Computed values

ST12 germanium | HSE06 | calculated bandgap energy: 0.9 eV
Cu$_2$CdSiS$_2$Te$_2$ [C2, #5], +1% uniaxial strain along [001] | HSE06 | calculated bandgap energy: 1.6 eV
Tl2CaUSe4 [P2/m] | HSE06 | calculated bandgap energy: 1.4 eV
Na$_3$NiPd$_3$O$_8$ [C2/m, #12] | HSE06 | calculated bandgap energy: 1.8 eV
Pd4CuAs2 [P4/mmm] | r2SCAN | calculated bandgap energy: 0.0 eV
KNaPbF$_6$ [P-31c, #163] | HSE06 | calculated bandgap energy: 5.8 eV
Cs$_2$Cu$_2$Cd$_2$Se$_3$S [Cm, #8], +1.5% uniaxial strain along [100] | HSE06 | calculated bandgap energy: 2.8 eV
LaNi$_3$Zn$_2$, (110) film, about 12 Å thick (on the ordered crystal's own axes), with Cu for the outermost Ni | PBEsol | calculated bandgap energy: 0.0 eV
Co$_2$NiCu$_2$ [C2/m, #12] | PBEsol+DMFT | calculated bandgap energy: 0.0 eV
orthorhombic Cr2Mo3O12 [Pbcn] | HSE06 | calculated bandgap energy: 4.2 eV
Al$_6$Ge$_5$ [R-3c, #167] | r2SCAN | calculated bandgap energy: 0.7 eV
AuAg$_2$Sn [C2/m, #12] | AM05 | calculated bandgap energy: 0.0 eV
Fe3Ge [Fm-3m], (110) surface, 6.0 Å film | PBEsol | calculated bandgap energy: 0.0 eV
PuPd$_3$C [Pm-3m, #221] | PBEsol | calculated bandgap energy: 0.0 eV
Ca$_5$Cu [Pmma, #51] | r2SCAN | calculated bandgap energy: 0.0 eV
(001) IrPTe surface [P2$_1$/c, #14], 12.1 Å film | vdW-DF-C09 | calculated bandgap energy: 0.2 eV
Mg3HgTi4N8 [P1] | PBEsol | calculated bandgap energy: 1.8 eV
K2AuCl4 [P4/mmm] | HSE06 | calculated bandgap energy: 1.7 eV
delafossite CuGaO2 [R-3m] | HSE06 | calculated bandgap energy: 2.4 eV [expt.: band gap 2.55 eV (powder, optical absorption)]
TaNi2Si2 [I4/mmm] | HSEsol | calculated bandgap energy: 0.0 eV
Cu3TaTe4 [P-43m] | HSE06 | calculated bandgap energy: 1.7 eV
SrLa2O4 [I-42d] | HSE06 | calculated bandgap energy: 5.4 eV
Sr$_2$Pd$_7$ZnP$_3$ [I-4m2, #119] | r2SCAN | calculated bandgap energy: 0.0 eV
Rb$_2$WO$_4$ (rubidium tungstate) [C2/m, #12] | HSE06 | calculated bandgap energy: 6.2 eV
Ti$_4$MoWAl$_6$ [C2/m, #12] | HSE12s+SOC | calculated bandgap energy: 0.0 eV
MgAl$_2$S$_4$ (magnesium thioaluminate) [Pnma, #62] | an optimally tuned hybrid | calculated bandgap energy: 4.8 eV [expt.: optical gap 4.33 eV (at 13 K, by optical absorption, on a single crystal)]
Al5AsSb4 [R3m], at 0.5 GPa | r2SCAN | calculated bandgap energy: 0.8 eV
PdNi3Ge2 [P4mm] | PBEsol | calculated bandgap energy: 0.0 eV
Ca$_2$TiGeO$_6$ [P4/mmm, #123] | HSE06 | calculated bandgap energy: 4.2 eV
KrF$_3$ [P2$_1$/c, #14] | rVV10 | calculated bandgap energy: 2.1 eV
Mg3ZnO4 [Pm-3m], +2% biaxial strain in the (001) plane | N12-SX | calculated bandgap energy: 3.9 eV
GaSiTe [R-3m, #166] | DD-r2SCANH with spin-orbit coupling | calculated bandgap energy: 1.2 eV